Simulation summary

[PBE0] zinc-blende BP (#216), under an applied pressure of 20 GPa: computed band gap = 2.54 eV [experiment: BP (F-43m) at ambient pressure: band gap 2.0 eV (298 K)]
[r²SCAN] B2 N2 Th1 Y1 (#12): energy of formation = -1.38 eV per atom
[r2SCAN+rVV10] Cd1 Na2 S2 (#154): volume = 22.7 Å³ per atom
[r²SCAN] Bi1 Po3 Sc1 (#12): density = 8.07 g/cm³, energy above competing phases = 35 meV/atom, cohesive energy = 3.17 eV/atom
[PBEsol] rutile MgF₂, under an applied pressure of 2 GPa: volume = 10.8 Å³ per atom [experiment: MgF2 (P42/mnm) at ambient pressure: volume 10.88 Å³/atom (diffraction)]
[PBE] Ga2 Se4 Zn1 (#82), using the ZnGa₂S₄ cell parameters: mean electron mass = 0.14 electron masses
[PBE+D3(BJ)] ordered In₀.₅Al₀.₅GaO₃ (#146) (remark: doubtful: it includes the strain energy of another functional's geometry): energy of mixing from InAl3O6 and InGa3O6 in the R3 structure = 2.237 meV/atom
[r2SCAN+rVV10] CsCl-type LaHg (#221): largest atomic moment = 0.19 μB, magnetisation = 0.08 T, size of the spin polarisation at Fermi level = 41 %, lead of parallel spins over the best other order = 19 meV per magnetic atom
[PBE] ordered Ba₀.₇₅Sr₀.₂₅Cl₂ (#221): volume = 32.7 Å³ per atom
[r²SCAN] hydroxylborite (Mg₃(BO₃)(OH)₃): computed least direct gap = 4.12 eV
[PET-OMAD-S (machine-learned potential)] Ag1 Ba1 F1 Te1 (#129) (remark: without LO-TO splitting): top optical phonon = 226 cm⁻¹
[PBE] F4 Fe1 K1 (#63): density = 2.95 g/cm³, energy above competing phases = -24 meV/atom, cohesive energy = 4.21 eV/atom
[PBEsol] Au1 Ga1 Li2 (#216): elastic constant C44 = 59.69 GPa, Poisson's ratio (Hill average) = 0.302
[r2SCANh] As1 Fe2 O5 (#141): density = 4.61 g/cm³
[PBE] ordered Ge₀.₅Si₀.₅O₂ (#13), (001) surface plane, 9.3 Å slab: surface electron affinity = 4.31 eV
[PBEsol] wurtzite GeC (#186), biaxial ε∥ = -1%, (0001) plane: lowest optical phonon at the zone centre (negative if imaginary) = 149.8 cm⁻¹, mean lattice thermal conductivity at 300 K = 273.1 W/(m K), lattice thermal conductivity across the c axis at 300 K = 281.2 W/(m K), lattice thermal conductivity along the c axis at 300 K = 257.1 W/(m K), mean lattice thermal conductivity at 300 K with a single isotope of each element = 892.6 W/(m K)